formula	space group	system	method	remark	result	observed
Ba₃Mn₂ScO₉	P3̄m1, No. 164	-	r²SCAN+U	-	absolute value of eQV_zz/h at the scandium nucleus 1.02 MHz; frequency of the uppermost Sc NQR line 0.218 MHz	-
Mg₁₄FeCrO₁₆	Pmmm, No. 47	-	r²SCAN+U shifted to the HSE06 gap	-	calculated absorption onset relative to the band gap 0.46 eV; photon energy hν at the 10 per micron onset of direct absorption 6.19 eV; 589 nm absorption coefficient due to k-conserving transitions 0.00 per μm; theoretical maximum power conversion efficiency of a 0.5 μm thick solar cell from direct absorption 3.0 %	-
pyrite-type manganese disulfide	-	-	r²SCAN and PBEsol+U	-	static dielectric constant 13.6	-
LaRhIrO6	P-31c	-	r²SCAN	-	rms displacement of O along c at 298 K 0.104 Å; root mean square atomic displacement (O, ⊥ c, 298 K) 0.091 Å	-
C₅H₄AgN₂O₆Re	P2₁/c, No. 14	-	r²SCAN+rVV10	-	electron effective mass m* 6.70 m_e	-
BaPtS	P6₃/mmc, No. 194	-	GGA-PBEsol	-	formation energy -1.18 eV per atom	-
Cu3VSe4	P-43m	N on Se's site, in the growth that favours it most	r²SCAN with HSE06 band edges	further charges may be stable	formation energy with the Fermi level at midgap 1.90 eV	-
Cs₂AcLaSeS₃	Pm, No. 6	-	HSE	-	calculated Eg 3.29 eV	-
YZnB₅O₁₀	P2₁/c, No. 14	-	r²SCAN	-	formation energy -2.73 eV per atom	-
Ag₁₄InBi	P4/mmm, No. 123	-	r²SCAN	-	Im ε_inter at ħω = 0.5 eV 118; Im ε_inter at ħω = 0.75 eV 50; Im ε_inter at ħω = 1 eV 33; Im ε_inter at ħω = 1.25 eV 22; Im ε_inter at ħω = 1.5 eV 18; Im ε_inter at ħω = 2 eV 9.8	-
FeInF₆	P3̄1c, No. 163	-	r²SCAN+U	-	rms displacement of Fe along c at 298 K 0.079 Å; root mean square atomic displacement (Fe, ⊥ c, 298 K) 0.089 Å; rms displacement of In along c at 298 K 0.077 Å; root mean square atomic displacement (In, ⊥ c, 298 K) 0.090 Å; rms displacement of F along c at 298 K 0.119 Å; root mean square atomic displacement (F, ⊥ c, 298 K) 0.117 Å	-
cesium tetrabromocuprate	Pnma, No. 62	-	r²SCAN+U+rVV10	-	mean atomic volume 36.1 Å³/atom	volume 37.30 Å³/atom (diffraction)